Calculated properties

Crystal, Space group, System, Method, Remark, Result, measured
Hg₂WO₄ (mercury(I) tungstate), P2/c, -, r²SCAN, -, volume 19.4 Å^3/atom, -
PdGeS, Pca2₁, -, r²SCAN, -, volume 17.3 Å^3/atom, -
β-B2O3, Cmc21, -, r2SCAN0, -, calculated bandgap energy 11.99 eV, "B2O3 (α, hexagonal, P3121): band gap = 9.0 eV"
ordered Hf₂Ta₀.₅Nb₁.₅O₉, P1, -, r2SCAN+rVV10, -, ΔEf -3.39 eV/atom, -
Rb₂PtSi₂, P3̄m1, -, SevenNet-l3i5+D3(BJ) (machine-learned potential), -, lowest optical-branch frequency at the BZ center (negative for an imaginary mode) -120.4 cm-1, -
antifluorite dilithium selenide, -, -, GGA-PBE, -, calculated lowest direct band-gap energy E_dir 3.369 eV, -
Cr3Si-type Mo₃Al, -, at 3 GPa, LDA, -, density of electronic states g(E) within roughly 0.2 eV on either side of the Fermi level 0.390 states/eV per atom, -
K₂ReI₆ (dipotassium hexaiodorhenate), Fm3̄m, -, SevenNet-0 (machine-learned potential), -, ΔEf -0.80 eV/atom, -
RbFe2S3, Cmcm, -, r²SCAN, -, calculated bandgap energy 1.38 eV, -
Hf₂OsPtSb₂, I4̄2d, -, rev-vdW-DF2, -, ΔEf -0.70 eV/atom, -
Li₃Sb (trilithium antimonide), Fm3̄m, -0.8% uniaxial strain along [110], GW (G0W0 from PBEsol), -, calculated bandgap energy 1.26 eV, "unstrained Li3Sb (β, Fm-3m): band gap = 1.25 eV"
Pb5Hg2Pd4Se5, P4/mmm, -, r²SCAN, -, crystallographic density Dx 9.55 g/cc; energy above the convex hull of competing phases 108 meV atom⁻¹; cohesive energy Ec 3.15 eV/atom; DOS at the Fermi level 0.25 per eV per atom, -
Li2TiO3, C2/m, -, GGA-PBE, -, volume 9.0 Å^3/atom, Li2TiO3 (C2/c): volume = 8.86 Å³/atom (diffraction)
Ba₂NiUO₆, Fm3̄m, -, r2SCAN+U, -, crystallographic density Dx 7.61 g/cc; energy above the convex hull of competing phases -11 meV atom⁻¹, -
AuCu3-type Pd₃Lu, -, -, LDA, -, density of electronic states g(E) within roughly 0.2 eV on either side of the Fermi level 0.630 states/eV per atom; average band velocity magnitude at EF 3.925 10⁵ m/s; G_VRH 72.07 GPa; VRH-averaged elastic modulus E 190.1 GPa; c11 237.6 GPa; c12 143.1 GPa, -
KZr₃AsS₄, P2/m, -, r2SCAN+rVV10, -, hyperbolic bandwidth 0.75 eV; chroma C* 15; color coordinate L* 49; redness (a*) -4; colour coordinate b* -15; plasma energy (minimum over polarisation directions) 0.04 eV, -
4H polytype of SiC containing 10^18.3 Al dopant atoms/cm³ after 2200 °C growth in a 10^−1 bar hydrogen ambient with anion share 1 followed by annealing at 1200 °C, -, -, VASP (PBEsol with hybrid band edges), "hydrogen from H2 or its compound with the anion, whichever gives it the lower chemical potential", decimal logarithm of the hole number density per cubic centimetre 16.07; log10 of the number of compensating elementary charges per cm³ 15.12; log₁₀(solubility/cm⁻³) 20.36; dopant supersaturation -1.58 eV, -
BeCO₃ (beryllium carbonate), I4₁/acd, -, DD-r2SCANH, -, calculated bandgap energy 10.86 eV, -
Mg₂CdAs₂, P3m1, -, HSE, -, calculated lowest direct bandgap 0.98 eV, -
NbCrGe, P6̄2m, -, r²SCAN, -, "maximum local magnetic moment 2.68 μB; saturation magnetic polarisation Js 0.59 T; magnitude of the spin polarization at the Fermi level 69 %; lowest energy among non-FM spin configurations, referenced to FM 93.8 meV per magnetic atom", -
demicheleite-(Cl) (BiSCl), Pnma, -, HSE, -, calculated bandgap energy 2.55 eV, band gap = 1.89 eV (experimental value quoted from Springer Materials)
TlAs, P212121, -, r2SCAN+rVV10, -, calculated bandgap energy 0.36 eV, -
K5Ti3O6F5, P21, -, HSE, -, calculated bandgap energy 2.80 eV, -
B2 TiRu, Pm3̄m, -, LDA, -, volume 13.8 Å^3/atom, volume = 14.47 Å³/atom (diffraction)
NaMgP, P4/nmm, -, r2SCAN+rVV10, -, volume 21.1 Å^3/atom, -
SrPd3Tl2, P6mm, -, r²SCAN, -, magnetic moment per atom 0.00 Bohr magnetons per atom, -
RuReCl6, R3, -, r2SCAN+rVV10, -, "maximum local magnetic moment 1.72 μB; saturation magnetic polarisation Js 0.00 T; lowest energy among non-FM spin configurations, referenced to FM -2 meV per magnetic atom", -
Ti (titanium), P6/mmm, -, GGA-PBEsol, -, unit-cell parameter a 4.514 angstrom; lattice parameter c 2.800 angstrom; crystallographic density Dx 4.826 g/cc; average nearest-neighbor distance 2.671 angstrom; shortest Ti nearest-neighbour distance 2.606 angstrom; maximum distance from Ti to its first-shell neighbors 2.959 angstrom, "a = 4.627, c = 2.83 Å (polycrystal, X-ray diffraction); Ti (P63/mmc): density = 4.5 g/cm³ (298 K)"
2H-MoSSe, -, -, GW (G0W0 from PBEsol), -, calculated bandgap energy 1.10 eV, "MoSSe (P3m1): optical gap = 1.78 eV (film, 1 layer, 0 K, photoluminescence of the neutral exciton)"
Y₂Ir₂C, Pmmm, -, r2SCAN+rVV10, -, magnetic moment per atom 0.00 Bohr magnetons per atom, -
LiWO3(OH)·H2O, P21, -, "at 0 K, r2SCAN+rVV10", -, max. clamped EO coefficient rij 27.64 pm/V; clamped (n³r)_max 219.5 pm/V; highest ratio of constant-strain n³r to relative permittivity along the field 13.12 pm/V, -
CaTaN₂, R3̄m, -, r²SCAN, -, "smallest principal value of the plasma frequency tensor 3.94 eV; ωp (maximum over directions) 5.99 eV; rms Fermi velocity 6.65 10⁵ m/s; resistivity scaling figure of merit ρ0 × λ 11.5 10⁻¹⁶ Ω m²; resistivity × electron MFP, best axis 9.4 10⁻¹⁶ Ω m²; product of bulk resistivity and mean free path along the least favourable axis 21.0 10⁻¹⁶ Ω m²", -